How well do first-principles methods describe 3R-InSe?

C33
- experiment: 36 GPa
- calculated, SevenNet-0+D3(BJ) (machine-learned potential): 21.95 GPa
- calculated, PBE+D3(BJ): 34.17 GPa
- calculated, LDA: 33.89 GPa
- calculated, PET-OMat-S+D3(BJ) (machine-learned potential): 37.18 GPa
- calculated, vdW-DF-cx: 35.01 GPa
- calculated, r2SCAN+D3(BJ)-ATM: 28.36 GPa
- calculated, optB88-vdW: 33.12 GPa
- calculated, r2SCAN+rVV10: 32.7 GPa
- calculated, r2SCAN+rVV10 and r2SCAN: 32.4 GPa
- calculated, rev-vdW-DF2: 33.24 GPa
- calculated, PBEsol+D3(BJ): 50.15 GPa

Electronic dielectric constant
- experiment: 7.34 (layered, in the basal plane, reflectivity)
- experiment: 7.4 (in the basal plane)
- calculated, r2SCAN: 7.22
- calculated, r2SCAN+rVV10 with independent particles and r2SCAN+rVV10's gap: 8.13
- calculated, r2SCAN+rVV10 shifted to the HSE06 gap: 7.58
- calculated, r2SCAN with independent particles and rev-vdW-DF2's gap: 9.8
- calculated, r2SCAN+rVV10 and r2SCAN: 7.23
- calculated, r2SCAN+rVV10 with independent particles and HSE06's gap: 7.59
- calculated, r2SCAN and r2SCAN+rVV10: 7.23

Bulk modulus
- experiment: 24 GPa (3-layer polytype, single crystal, single-crystal X-ray diffraction under pressure)
- experiment: 35 GPa (3-layer polytype, ultrasonic measurement)
- experiment: 34.6 GPa (the Reuss average, a lower bound, from the elastic constants)
- calculated, r2SCAN: 19 GPa
- calculated, PBE+D3(BJ): 27.03 GPa
- calculated, vdW-DF-cx: 27.78 GPa
- calculated, optB88-vdW: 26.21 GPa
- calculated, r2SCAN+D3(BJ): 26.69 GPa
- calculated, rVV10: 28.29 GPa
- calculated, PBE+D3: 27.01 GPa
- calculated, PBEsol+D3(BJ): 34.55 GPa
- calculated, SevenNet-0+D3(BJ) (machine-learned potential): 23.66 GPa
- calculated, LDA: 29.44 GPa
- calculated, r2SCAN+rVV10: 28 GPa
- calculated, rev-vdW-DF2: 26.16 GPa
- calculated, PET-OMat-S+D3(BJ) (machine-learned potential): 28.07 GPa
- calculated, r2SCAN+D3(BJ)-ATM: 25.61 GPa

Heat capacity at 300 K
- experiment: 49.42 J/(mol K) (heat capacity, 298.15 K, adiabatic calorimetry)
- calculated, r2SCAN+rVV10: 48.2 J/(K mol InSe)

Direct gap
- experiment: 1.35 eV (smallest direct gap, rhombohedral)
- calculated, PBE0: 2.15 eV
- calculated, mBEEF: 0.91 eV
- calculated, PW91: 0.27 eV
- calculated, GW (G0W0 from HSE06): 1.48 eV
- calculated, LDA: 0.20 eV
- calculated, CAM-B3LYP: 3.33 eV
- calculated, GW (G0W0 from r2SCAN): 1.42 eV
- calculated, LMBJ: 1.32 eV
- calculated, GW (G0W0 from PBEsol): 1.05 eV
- calculated, GW (G0W0 from PBE): 0.89 eV
- calculated, HSE06: 1.15 eV
- calculated, B3LYP: 1.34 eV
- calculated, PBEsol: 0.20 eV
- calculated, PBE: 0.28 eV